First-principles data

We ran hybrid DFT (HSE06) on NaZnAlAs2 (space group I-4m2) and found that its calculated electronic band gap is 1.5 eV.
When Nb3Re (space group P4/mmm) is calculated with DFT (PBEsol), the ρ(300 K) is 5 μΩ cm.
We ran DFT (r2SCAN) on YMnPO (space group R-3m) and found that its maximum atomic magnetic moment μ_max is 3.73 Bohr magnetons, its volume magnetization μ_0M is 0.00 T and its magnetic energy difference ΔE = E_other − E_FM (lowest-energy other order) is -413.8 meV per magnetic atom.
When a (111)-oriented Zr2TcOs surface (space group Fm-3m) is calculated with DFT (r2SCAN), the surface energy is 2.7 J/m^2.
We ran r²SCAN+rVV10 on the (111) surface of Zr2ReCu (space group Fm-3m) and found that its surface energy is 2.2 J/m^2.
We ran r²SCAN+rVV10 on CsRbSnI6 (space group P4212) and found that its enthalpy of formation is -1.0 eV/atom.
We ran DFT (r2SCAN) on rocksalt LaSb (-2% biaxial strain in the (001) plane) (remark: doubtful) and found that its mean density of states in a window of roughly ±0.2 eV centred on E_F is 0.085 states/eV per atom.
When SiGe (space group P-6m2) (-2.4% biaxial strain in the (10-10) plane) is calculated with BLYP, the energy relative to the unstrained structure is 13.64 meV atom⁻¹ and the mean biaxial stress (tension positive) is -4.043 GPa.
When In13N3 (space group R3m) is calculated with r²SCAN+rVV10, the rms electron velocity at the Fermi level is 10.87 10⁵ m/s, the ρ_0λ is 19.0 10⁻¹⁶ Ω m², the worst-axis ρλ product is 98.3 10⁻¹⁶ Ω m², the maximum plasma frequency over all directions is 6.64 eV and the ħω_p,max − ħω_p,min is 4.58 eV.
When HfFe3B2 (space group P6/mmm) (no spin) is calculated with DFT (r2SCAN), the mean atomic volume is 10 A^3/atom.
When InAl2P2Sb (space group I-4m2) is calculated with DFT (PBEsol), the a is 4.122 angstrom, the c lattice constant is 17.52 angstrom, the mass per unit volume is 3.934 g/cm^3 and the average nearest-neighbor distance is 2.472 angstrom.
When ZnO (space group F-43m) (+1.5% biaxial strain in the (001) plane, other dimensions held) is calculated with GW (G₀W₀@PBE), the calculated electronic band gap is 1.7 eV. As measured, unstrained ZnO (zinc blende, F-43m) has a band gap of 3.27 eV.
We ran DFT (PBEsol) on a sheet of GeBiSbSe4 and found that its calculated lowest direct band-gap energy E_dir is 0.889 eV.
When fluorite-type PtAl2 (space group Fm-3m) is calculated with DFT (PBE), the mean atomic volume is 18 A^3/atom. Experiment gives it a volume of 17.20 Å³/atom (diffraction).
When Cu2Al3Si3P8 (space group P-4) is calculated with DFT (r2SCAN), the mass per unit volume is 2.99 g/cm^3, the energy above the convex hull of competing phases is 38 meV atom⁻¹, the crystal binding energy relative to isolated atoms is 4.14 eV/atom and the electronic density of states at the Fermi level N(E_F) is 0.42 per eV per atom.
We ran PBE+rVV10L on 4H-Ag (at 5 GPa) and found that its mean density of states in a window of roughly ±0.2 eV centred on E_F is 0.273 states/eV per atom and its average v_F is 13.57 10⁵ m/s.
We ran DFT (r2SCAN) on Mg2SbN3 (space group P42/mnm) and found that its enthalpy of formation is -0.5 eV/atom.
When AuCuSn2 (space group P-3m1) is calculated with DFT (r2SCAN) (remark: without LO-TO splitting), the highest optical phonon frequency at Γ is 204 cm^-1.
When Cs2CrH5 (space group P4/mmm) is calculated with DFT (r2SCAN), the mass per unit volume is 3.21 g/cm^3, the energy above the convex hull of competing phases is 10 meV atom⁻¹ and the crystal binding energy relative to isolated atoms is 2.29 eV/atom.
When InB3N4 (space group P-43m) is calculated with DFT (PBEsol), the a is 3.994 angstrom, the mass per unit volume is 5.297 g/cm^3 and the average nearest-neighbor distance is 1.703 angstrom.
We ran DFT (PBEsol) on TiAgAl2 (space group P4/mmm) and found that its incompressibility is 118 GPa.
When Na4HgP2 (space group R-3m) is calculated with optB86b-vdW, the enthalpy of formation is -0.4 eV/atom.
When NaY2AgS4 (space group P2/m) is calculated with hybrid DFT (HSE06), the calculated electronic band gap is 2.9 eV.
We ran DFT (PBEsol) on NaCl-type YS (-0.8% biaxial strain in the (001) plane) and found that its mean atomic volume is 20 A^3/atom. Experimentally, unstrained YS (Fm-3m) has a volume of 20.65 Å³/atom (diffraction).